DFT results

r2SCAN predicts that monoclinic Ba₃ZnNb₃₂O₅₆ in Pm has an average volume per atom of 13 Å3/atom. rVV10 predicts that triclinic SiAsS in P-1 (+2.4% [100] uniaxial strain) has an average volume per atom of 24 Å3/atom. PET-OMat-S (machine-learned potential) predicts that hexagonal CePt₂Zn₃ in P6/mmm has an average volume per atom of 18 Å3/atom. r²SCAN+U gives monoclinic Cu₃CrF₈ in C2 an average volume per atom of 13 Å3/atom. r2SCAN gives orthorhombic RhB in Pnma an average volume per atom of 10 Å3/atom. r2SCAN gives monoclinic Y₄RuSb in C2/c an average volume per atom of 28 Å3/atom. r2SCAN predicts that trigonal CaNi₆B₄ in P-3m1 has an average volume per atom of 12 Å3/atom. r2SCAN gives beta-BiNbO₄ (under biaxial strain of +0.5% in the (010) plane) an average volume per atom of 14 Å3/atom. In the lab, unstrained BiNbO4 (P-1) shows a volume of 13.55 Å³/atom (diffraction). r2SCAN predicts that monoclinic Ca₂Pd₂Pt in C2/c has an average volume per atom of 21 Å3/atom. HSE06 gives cubic CaCu₄Cd in F-43m an average volume per atom of 16 Å3/atom. PET-OMat-S (machine-learned potential) predicts that trigonal SnGe₄Si₇ in P3m1 (under biaxial strain of +1.5% in the (0001) plane) has an average volume per atom of 23 Å3/atom. HSE06 predicts that CuAlTe2 in R3m (+4.5% uniaxial strain along [1-100]) has an average volume per atom of 28 Å3/atom. r²SCAN+U predicts that trigonal KCaMoF₆ in P-31c has an average volume per atom of 18 Å3/atom. HSEsol gives cubic PdSn₂ in Fm-3m an average volume per atom of 22 Å3/atom. Experiment gives PdSn2 (I41/acd) a volume of 21.37 Å³/atom (diffraction). PBEsol predicts that tetragonal CsLi₂F₃ in I4/mmm has an average volume per atom of 13 Å3/atom. LDA predicts that cubic Sc₃GaN in Pm-3m has an average volume per atom of 16 Å3/atom. HISS gives L12 VRh₃ (+1.2% [001] uniaxial strain) an average volume per atom of 13 Å3/atom. In experiments on unstrained VRh3 (Pm-3m), the volume is 13.66 Å³/atom (diffraction). r2SCAN predicts that rhombohedral K₂MnGeF₆ in R-3 (under biaxial strain of -1% in the (0001) plane) has an average volume per atom of 15 Å3/atom. r2SCAN gives cubic TiS₂ in Fd-3m (under biaxial strain of -0.75% in the (110) plane) an average volume per atom of 19 Å3/atom. Measurements on unstrained TiS2 (C2/m) find a volume of 39.12 Å³/atom (diffraction). r2SCAN predicts that tetragonal Sr₂RuO₆I in P4/nmm has an average volume per atom of 16 Å3/atom. r²SCAN+rVV10 predicts that trigonal Fr₃Sb₂Br₉ in P-3m1 has an average volume per atom of 37 Å3/atom. r2SCAN predicts that monoclinic CuMg₂Ta₂O₈ in C2/c has an average volume per atom of 11 Å3/atom. rev-vdW-DF2 gives NbS2 in R-3m an average volume per atom of 20 Å3/atom. r2SCAN gives orthorhombic UVP in Pnma an average volume per atom of 16 Å3/atom. PET-OMat-S (machine-learned potential) gives orthorhombic Fe₂CoPd in Cmmm (under biaxial strain of +1.5% in the (001) plane) an average volume per atom of 13 Å3/atom. r2SCAN predicts that orthorhombic PbGe₃Si in Imm2 (+1.5% [010] uniaxial strain) has an average volume per atom of 26 Å3/atom. r2SCAN predicts that orthorhombic NiCu₅Zn₂ in Pbam has an average volume per atom of 12 Å3/atom. optPBE-vdW predicts that Hg3STe2 in Cmc21 has an average volume per atom of 34 Å3/atom. r2SCAN gives orthorhombic Th₂Ta₂O₉ in C222₁ an average volume per atom of 13 Å3/atom. When Th2Ta2O9 (C2221) is measured, the volume is 12.79 Å³/atom (diffraction). HSE06+D3(BJ) predicts that monoclinic NbPtS₄ in P2/m has an average volume per atom of 18 Å3/atom. r²SCAN+rVV10 predicts that Cs2MnTe2 in Ibam has an average volume per atom of 43 Å3/atom. When it is measured, the volume is 43.20 Å³/atom (diffraction). r²SCAN+U predicts that PdF2-type NiF₂ has an average volume per atom of 10 Å3/atom. Experimentally, NiF2 (P42/mnm) has a volume of 11.11 Å³/atom (diffraction).